Compound  Symmetry  System  Theory  Result  experimental value
Ru-Cu-Al compound Ru2CuAl  No. 123  -  PET-OMat-S (machine-learned potential)  shear modulus (Hill average) 83.65 GPa; Young's modulus (Hill average) 220.5 GPa; elastic constant C11 361.1 GPa; elastic constant C12 68.99 GPa; elastic constant C13 176.1 GPa; elastic constant C33 250.1 GPa  -
Ca-Zn compound Ca3Zn4  No. 71  -  MACE-MPA-0 (machine-learned potential)  shear modulus (Hill average) 17.59 GPa; Young's modulus (Hill average) 44.79 GPa; Poisson's ratio (Hill average) 0.273; longitudinal speed of sound in a polycrystal 3.915 km/s; transverse speed of sound in a polycrystal 2.188 km/s; elastic Debye temperature 249.2 K  -
ordered Cd0.4Mg0.6S0.4Te0.6  No. 160  -  PET-OMAD-S+D3(BJ) (machine-learned potential)  shear modulus (Hill average) 12.09 GPa; Young's modulus (Hill average) 33.38 GPa; elastic constant C11 66.93 GPa; elastic constant C12 37.84 GPa; elastic constant C13 33.74 GPa; elastic constant C33 76.94 GPa  -
ordered Ba0.25Sr0.75S  No. 123  -  SevenNet-l3i5 (machine-learned potential)  shear modulus (Hill average) 23.98 GPa; Young's modulus (Hill average) 61.18 GPa; elastic constant C11 75.34 GPa; elastic constant C12 38.57 GPa; elastic constant C13 21.95 GPa; elastic constant C33 92.93 GPa  -
magnesium lithium tin sulfide (MgLi2SnS4)  No. 121  -  PET-OMAD-S (machine-learned potential)  shear modulus (Hill average) 16.35 GPa; Young's modulus (Hill average) 43.13 GPa; elastic constant C11 56.20 GPa; elastic constant C12 38.79 GPa; elastic constant C13 30.52 GPa; elastic constant C33 48.54 GPa  -
Sr-Ni-Au-Zn compound SrNiAuZn  No. 160  -  MACE-MPA-0 (machine-learned potential)  shear modulus (Hill average) 23.39 GPa; Young's modulus (Hill average) 60.76 GPa; elastic constant C11 107.3 GPa; elastic constant C12 44.39 GPa; elastic constant C13 21.29 GPa; elastic constant C33 77.64 GPa  -
ordered K0.5Rb0.5MgAgTe2  No. 21  -  DFT-PBEsol  shear modulus (Hill average) 9.98 GPa; Young's modulus (Hill average) 26.24 GPa; highest zone-centre vibration of the computed cell 255.7 cm⁻¹; energy of mixing from RbMgAgTe2 and KMgAgTe2 in the I-4m2 structure 0.643 meV/atom; Poisson's ratio (Hill average) 0.314; longitudinal speed of sound in a polycrystal 2.733 km/s  -
Ba2ScO4  I4/mmm  -  SevenNet-l3i5 (machine-learned potential)  shear modulus (Hill average) 40.09 GPa; Young's modulus (Hill average) 104.1 GPa; elastic constant C11 146.9 GPa; elastic constant C12 53.47 GPa; elastic constant C13 57.23 GPa; elastic constant C33 146.4 GPa  -
Mg2PdAl  P63/mmc  -  EAM (force field)  shear modulus (Hill average) 17.94 GPa; Young's modulus (Hill average) 49.05 GPa; elastic constant C11 100.9 GPa; elastic constant C12 72.60 GPa; elastic constant C13 39.40 GPa; elastic constant C33 72.00 GPa  -
Pt2Pd2Co5  C2/m  -  MACE-MPA-0 (machine-learned potential)  shear modulus (Hill average) 90.91 GPa; Young's modulus (Hill average) 237.3 GPa; Poisson's ratio (Hill average) 0.305; longitudinal speed of sound in a polycrystal 5.084 km/s; transverse speed of sound in a polycrystal 2.691 km/s; elastic Debye temperature 379.0 K  -
NbC  P63/mmc  -  MEAM (force field)  shear modulus (Hill average) 147.7 GPa; Young's modulus (Hill average) 386.2 GPa; energy relative to the rocksalt structure 71.77 meV/atom; Poisson's ratio (Hill average) 0.308; longitudinal speed of sound in a polycrystal 8.530 km/s; transverse speed of sound in a polycrystal 4.495 km/s  NbC (Fm-3m): Young's modulus = 580 GPa, Poisson's ratio = 0.22 (experiment of Brown et al. 1966); NbC (cubic, Fm-3m): shear modulus = 200 GPa (293 K)
GaBP2  No. 115  -  MACE-MPA-0 (machine-learned potential)  shear modulus (Hill average) 50.27 GPa; Young's modulus (Hill average) 128.5 GPa; elastic constant C11 155.5 GPa; elastic constant C12 39.11 GPa; elastic constant C13 78.85 GPa; elastic constant C33 179.8 GPa  -
γ-FeSi2  -  -  MACE-MPA-0 (machine-learned potential)  shear modulus (Hill average) 22.58 GPa; Young's modulus (Hill average) 64.41 GPa; energy relative to the Cmce structure 104.0 meV/atom; Poisson's ratio (Hill average) 0.426; longitudinal speed of sound in a polycrystal 6.096 km/s; transverse speed of sound in a polycrystal 2.183 km/s  FeSi2 (Cmce): Young's modulus = 205 GPa
Mn-Co-Pt-Ni compound MnCoPt2Ni2  No. 3  -  PET-OMat-S (machine-learned potential)  shear modulus (Hill average) 82.91 GPa; Young's modulus (Hill average) 217.3 GPa; highest zone-centre vibration of the computed cell 283.5 cm⁻¹; Poisson's ratio (Hill average) 0.310; longitudinal speed of sound in a polycrystal 4.764 km/s; transverse speed of sound in a polycrystal 2.499 km/s  -
Hf2N2Te  No. 194  -  PET-OMAD-S (machine-learned potential)  shear modulus (Hill average) 66.62 GPa; Young's modulus (Hill average) 173.4 GPa; elastic constant C11 247.0 GPa; elastic constant C12 131.8 GPa; elastic constant C13 83.79 GPa; elastic constant C33 227.8 GPa  -
Li-Ag compound LiAg4  No. 71  -  SevenNet-l3i5 (machine-learned potential)  shear modulus (Hill average) 15.67 GPa; Young's modulus (Hill average) 43.82 GPa; Poisson's ratio (Hill average) 0.398; longitudinal speed of sound in a polycrystal 3.334 km/s; transverse speed of sound in a polycrystal 1.372 km/s; elastic Debye temperature 178.1 K  -
niobium nickel arsenide (Nb2NiAs)  No. 11  -  SevenNet-0 (machine-learned potential)  shear modulus (Hill average) 32.19 GPa; Young's modulus (Hill average) 91.21 GPa; Poisson's ratio (Hill average) 0.417; longitudinal speed of sound in a polycrystal 5.140 km/s; transverse speed of sound in a polycrystal 1.943 km/s; elastic Debye temperature 262.9 K  -
Zr-Co-Ga compound Zr4CoGa3  No. 25  -  PET-OMat-S (machine-learned potential)  shear modulus (Hill average) 48.21 GPa; Young's modulus (Hill average) 127.1 GPa; Poisson's ratio (Hill average) 0.319; longitudinal speed of sound in a polycrystal 5.072 km/s; transverse speed of sound in a polycrystal 2.618 km/s; elastic Debye temperature 328.9 K  -
ordered InP0.5Sb0.5  No. 5  -  DFT-PBEsol  shear modulus (Hill average) 24.40 GPa; Young's modulus (Hill average) 63.39 GPa; Poisson's ratio (Hill average) 0.299; Vickers hardness (empirical estimate) 3.684 GPa; longitudinal speed of sound in a polycrystal 3.987 km/s; transverse speed of sound in a polycrystal 2.135 km/s  -
KPN2  No. 227  -  DFT-PBEsol  shear modulus (Hill average) 103.5 GPa; Young's modulus (Hill average) 259.6 GPa; elastic constant C11 251.9 GPa; elastic constant C12 137.2 GPa; elastic constant C44 153.7 GPa  -
yttrium titanium carbide (YTiC)  No. 129  -  MACE-MPA-0 (machine-learned potential)  shear modulus (Hill average) 49.03 GPa; Young's modulus (Hill average) 122.9 GPa; elastic constant C11 139.8 GPa; elastic constant C12 73.47 GPa; elastic constant C13 53.72 GPa; elastic constant C33 113.4 GPa  -
vanadium cobalt germanide (VCoGe)  No. 215  -  PET-OMat-S (machine-learned potential)  shear modulus (Hill average) 68.35 GPa; Young's modulus (Hill average) 177.6 GPa; highest zone-centre vibration of the computed cell 346.6 cm⁻¹; energy relative to the F-43m order 239.2 meV/atom; Poisson's ratio (Hill average) 0.299; longitudinal speed of sound in a polycrystal 5.867 km/s  -
Fe-Ru-Ga compound Fe2RuGa3  No. 123  -  SevenNet-l3i5 (machine-learned potential)  shear modulus (Hill average) 44.17 GPa; Young's modulus (Hill average) 121.3 GPa; elastic constant C11 197.4 GPa; elastic constant C12 136.5 GPa; elastic constant C13 142.1 GPa; elastic constant C33 198.1 GPa  -
ZnScRbBrCl5  No. 1  -  SevenNet-l3i5+D3(BJ) (machine-learned potential)  shear modulus (Hill average) 6.59 GPa; Young's modulus (Hill average) 17.74 GPa; highest zone-centre vibration of the computed cell 304.6 cm⁻¹; energy of mixing from RbScZnBr6 and RbScZnCl6 in the P312 structure -0.868 meV/atom; Poisson's ratio (Hill average) 0.345; longitudinal speed of sound in a polycrystal 3.117 km/s  -
Cs2Rb2Au2AsP  Pm  -  PET-MAD-S 1.6 (machine-learned potential)  shear modulus (Hill average) 8.60 GPa; Young's modulus (Hill average) 22.51 GPa; highest zone-centre vibration of the computed cell 284.0 cm⁻¹; energy of mixing from CsRbAuP and CsRbAuAs in the Ama2 structure -0.432 meV/atom; Poisson's ratio (Hill average) 0.308; longitudinal speed of sound in a polycrystal 2.341 km/s  -
Cu-Ag compound Cu3Ag  No. 187  -  PET-MAD-S 1.6 (machine-learned potential)  shear modulus (Hill average) 44.37 GPa; Young's modulus (Hill average) 118.9 GPa; elastic constant C11 192.9 GPa; elastic constant C12 104.5 GPa; elastic constant C13 75.51 GPa; elastic constant C33 213.7 GPa  -
Ca-Mg-Au compound CaMgAu2  No. 123  -  PET-OMat-S (machine-learned potential)  shear modulus (Hill average) 21.65 GPa; Young's modulus (Hill average) 58.06 GPa; elastic constant C11 74.51 GPa; elastic constant C12 53.45 GPa; elastic constant C13 49.43 GPa; elastic constant C33 97.47 GPa  -
Ir-Mn compound IrMn8  No. 139  at the lattice parameters of IrNi8  DFT-r2SCAN  shear modulus (Hill average) 148.1 GPa; Young's modulus (Hill average) 381.4 GPa; elastic constant C11 542.3 GPa; elastic constant C12 131.0 GPa; elastic constant C13 229.2 GPa; elastic constant C33 428.9 GPa  -
La-Ni compound La2Ni  No. 140  -  PET-OMat-S (machine-learned potential)  shear modulus (Hill average) 10.74 GPa; Young's modulus (Hill average) 29.71 GPa; elastic constant C11 70.04 GPa; elastic constant C12 50.35 GPa; elastic constant C13 29.08 GPa; elastic constant C33 46.33 GPa  -
Fe-Co-Pt-Ni compound Fe2CoPt6Ni3  No. 12  -  SevenNet-0 (machine-learned potential)  shear modulus (Hill average) 66.33 GPa; Young's modulus (Hill average) 179.7 GPa; highest zone-centre vibration of the computed cell 200.4 cm⁻¹; energy of mixing from FePt2Ni and CoPt2Ni in the P4/mmm structure 11.46 meV/atom; Poisson's ratio (Hill average) 0.355; longitudinal speed of sound in a polycrystal 4.358 km/s  -
vanadium molybdenum arsenide (VMoAs2)  No. 164  -  MACE-MPA-0 (machine-learned potential)  shear modulus (Hill average) 111.8 GPa; Young's modulus (Hill average) 274.6 GPa; elastic constant C11 246.2 GPa; elastic constant C12 87.66 GPa; elastic constant C13 130.9 GPa; elastic constant C33 377.0 GPa  -
BiGaSO6  P312  -  PET-OMAD-S+D3(BJ) (machine-learned potential)  shear modulus (Hill average) 72.83 GPa; Young's modulus (Hill average) 190.7 GPa; elastic constant C11 307.8 GPa; elastic constant C12 150.5 GPa; elastic constant C13 103.6 GPa; elastic constant C33 210.8 GPa  -